| formula | space group | system | experiment | theory | result |
|---|---|---|---|---|---|
| LaLuO3 | P3m1 | at 3 GPa | - | GGA-PBEsol | length of lattice vector a 3.731 Å; length of lattice vector c 5.796 Å; volumetric mass density 8.599 g/cc; mean NN distance 2.259 Å; smallest first-neighbour distance of lanthanum 2.311 Å; maximum distance from La to its first-shell neighbors 2.588 Å |
| Ca₂RhIn₃ | R3̄m | - | - | r²SCAN | length of lattice vector a 5.917 Å; length of lattice vector c 13.82 Å |
| PbSnSSe | R3m | +0.8% biaxial strain in the (0001) plane | - | r²SCAN | length of lattice vector a 4.270 Å; length of lattice vector c 41.27 Å; volumetric mass density 6.680 g/cc; mean NN distance 2.982 Å; smallest first-neighbour distance of selenium 3.004 Å; maximum distance from Se to its first-shell neighbors 3.067 Å |
| Fe₃SnGe | R3̄m | - | - | GGA-PBEsol | length of lattice vector a 5.022 Å; length of lattice vector c 19.80 Å; volumetric mass density 8.269 g/cc; mean NN distance 2.508 Å; shortest interatomic distance 2.454 Å |
| A15 Cr₃Ga | - | - | a = 4.652 Å | OFR2 | length of lattice vector a 4.541 Å |
| akimotoite (MgSiO3) | R-3 | Mo substituting for Mg, 1 in 8 | - | r²SCAN | length of lattice vector a 4.739 Å; length of lattice vector c 13.78 Å; average bond length at the dopant site (6 nearest neighbors) 2.153 Å; change in average atomic volume 2.006 % |
| C₁₂H₁₂Cl₄AuN₂ | P1̄ | at 1.5 GPa | - | r2SCAN+D3(BJ) | length of lattice vector a 6.470 Å; unit-cell edge length b 7.293 Å; length of lattice vector c 8.050 Å; volumetric mass density 2.609 g/cc; mean NN distance 1.302 Å; smallest first-neighbour distance of carbon 1.077 Å |
| zircon-type LuVO₄ | I4₁/amd | - | a = 7.024, c = 6.232 Å (zircon type) | GGA-PBEsol | length of lattice vector a 7.006 Å; length of lattice vector c 6.176 Å |
| TiB | Pnma | - | a = 6.14, b = 3.06, c = 4.57 Å (polycrystal, Debye-Scherrer X-ray powder diffraction, on the paper's own axes) | rVV10 | length of lattice vector a 6.123 Å; unit-cell edge length b 3.054 Å; length of lattice vector c 4.576 Å |
| RuSeTe | P2₁/c | - | - | r²SCAN | length of lattice vector a 6.434 Å; unit-cell edge length b 6.222 Å; length of lattice vector c 6.443 Å |
| InBiO₄ | P2/c | -1.5% biaxial strain in the (001) plane | - | r²SCAN | length of lattice vector a 4.873 Å; unit-cell edge length b 5.788 Å; length of lattice vector c 5.467 Å; volumetric mass density 8.357 g/cc; mean NN distance 2.086 Å; smallest first-neighbour distance of bismuth 2.036 Å |
| LaCu₅ | F4̄3m | - | - | r²SCAN | length of lattice vector a 7.142 Å; volumetric mass density 8.326 g/cc; mean NN distance 2.637 Å |